Computed values

* FeLiKBr4 (No. 82): HSE06 calculated least direct gap 3.73 eV
* CrN2 (No. 194), (20-23)-oriented surface, no spin: r²SCAN (remark: may be polar) surface energy 2.77 J/m2
* MoPaDyO6 (No. 102): r²SCAN (remark: 4f levels left out) calculated least direct gap 0.55 eV, calculated band gap with spin-orbit coupling 0.47 eV
* SnLaCsSe3 (No. 11): r²SCAN+rVV10 shifted to the HSE06 gap refractive index at long wavelengths 2.52, electronic permittivity 6.35, refractive index at 589 nm 2.95, birefringence at long wavelengths 0.418, birefringence at 589 nm 1.294, onset of direct absorption at 1 per μm 1.62 eV
* MoW6V (No. 65): r²SCAN mean Bader charge (V) 0.88 e, mean Bader charge (W) -0.16 e, mean Bader charge (Mo) 0.08 e
* MgZn2As2O8 (No. 14), vacant Zn site (Va_{Zn}): r²SCAN with HSE06 band edges (remark: further charges may be stable) emission width at 300 K (electron capture at charge -1) 0.75 eV
* Ru3FeBaKAs4 (No. 25), double counting: fixed, bands: r2scan, kelvin: 600: r²SCAN+DMFT at 600 K with a fixed double counting magnetic ions' share of the states at the poorer edge of the gap by DMFT, taken as 0 if there is no gap or a wide band sets it 0.00 %
* Zn2Rb2Te2S (No. 12): r²SCAN+rVV10 electron density of states mass 0.81 m_e, effective density of conduction states at 300 K 1.8e+19 per cm³, distance to the next conduction band 1.27 eV, hole mass 0.70 m_e, hole density of states mass 1.5 m_e, effective density of valence states at 300 K 4.4e+19 per cm³
* Al2BaSi2 (No. 63), holes: r²SCAN + spin-orbit coupling (remark: The undoped crystal's own electrons and holes change the coefficient by 10 μV/K or more up to 10²¹ per cm³ at 300 K, up to 10²¹ at 600 K and up to 10²¹ at 900 K, and the second set's often at heavier doping and lower temperature too. Those values, of which some even have their sign reversed, hang on the overlap, and on giving electrons and holes the same relaxation time. r2SCAN can close a real gap) Seebeck coefficient at 600 K (doping 1e+18 per cm³) -5 μV/K, Seebeck coefficient at 600 K (doping 1e+19 per cm³) -5 μV/K
* Cd4Zn3Se7 (R3m): r²SCAN lowest optical phonon at the zone centre (negative if imaginary) 20.86 cm⁻¹, mean lattice thermal conductivity at 300 K 4.208 W/(m K), lattice thermal conductivity across the c axis at 300 K 4.465 W/(m K), lattice thermal conductivity along the c axis at 300 K 3.693 W/(m K), mean lattice thermal conductivity at 300 K with a single isotope of each element 4.290 W/(m K)
* NpBr3Cl (Pmma): r²SCAN+rVV10 shifted to the HSE06 gap refractive index at long wavelengths 1.95, electronic permittivity 3.80, refractive index at 589 nm 2.02, birefringence at long wavelengths 0.189, birefringence at 589 nm 0.224, Abbe number 15
* RbCdSbBr6 (P312): r²SCAN+rVV10 shifted to the HSE06 gap refractive index at 589 nm (across c) 2.12, refractive index at 589 nm (along c) 2.08
* Cr3NiP6Te2O24 (No. 1): r²SCAN+U electrons per atom (filled shells, Ni 3d) 8.2, band centre from the valence band top (filled shells, Ni 3d) -2.91 eV, electrons per atom (filled shells, Cr 3d) 4.0, band centre from the valence band top (filled shells, Cr 3d) -2.59 eV, electrons per atom (filled shells, P 3p) 1.0, band centre from the valence band top (filled shells, P 3p) -6.00 eV
* CaLa2Rh (P63/mmc): r²SCAN cohesive energy 4.27 eV/atom, density 4.77 g/cm³
* InPt2Sr2 (No. 15), (010)-oriented surface, 11.9 Å film: GAM (remark: doubtful: it includes the strain energy of another functional's geometry) surface energy 0.76 J/m2
* Zr2Sc3Sb3 (No. 193): r²SCAN bulk modulus 93 GPa
* Zn2Na2O3 (No. 14), electrons as charge carriers: r²SCAN + spin-orbit coupling Seebeck coefficient at 900 K (doping 1e+18 per cm³) -477 μV/K, Seebeck coefficient at 900 K (doping 1e+19 per cm³) -282 μV/K, Seebeck coefficient at 900 K (doping 1e+20 per cm³) -116 μV/K
* WLuO4Cl (No. 2), (111)-oriented surface, LuO termination above OCl, from the bulk band edges: r²SCAN surface electron affinity 3.18 eV
* GaAs (No. 107): PBEsol (remark: without LO-TO splitting) top optical phonon 226 cm-1; vs observed: GaAs (F-43m): highest zone-centre phonon 269 cm⁻¹ (far-infrared ellipsometry)
* Ru3PuB2 (No. 191): r²SCAN mean Bader basin volume (Pu) 18.3 Å³, mean Bader basin volume (Ru) 14.9 Å³, mean Bader basin volume (B) 7.6 Å³
* AlMgLa3SrO8 (No. 38), electrons as charge carriers: r²SCAN + spin-orbit coupling highest power factor over relaxation time (300 K) 3.3 ×10¹⁰ W/(m K² s), highest power factor over relaxation time (600 K) 9.0 ×10¹⁰ W/(m K² s), highest power factor over relaxation time (900 K) 16 ×10¹⁰ W/(m K² s)
* YHCl2 (P63/mmc): r²SCAN+rVV10 mean electron mass 2.40 m_e
* In2Li2SiS6 (No. 9), at 600 K: r²SCAN lattice thermal conductivity 1.1 W/(m K), isotopically pure lattice thermal conductivity 1.1 W/(m K), lattice thermal conductivity in 100 nm grains 0.85 W/(m K), lattice thermal diffusivity 0.62 mm²/s, isochoric heat capacity 1.79 MJ/(m³ K), heat capacity weighted anharmonic linewidth percent of frequency 6.9
* Ga3Rh2Ca2 (No. 12): r²SCAN reflectance (450 nm) 44 %, reflectance (550 nm) 45 %, reflectance (633 nm) 50 %, reflectance (650 nm) 51 %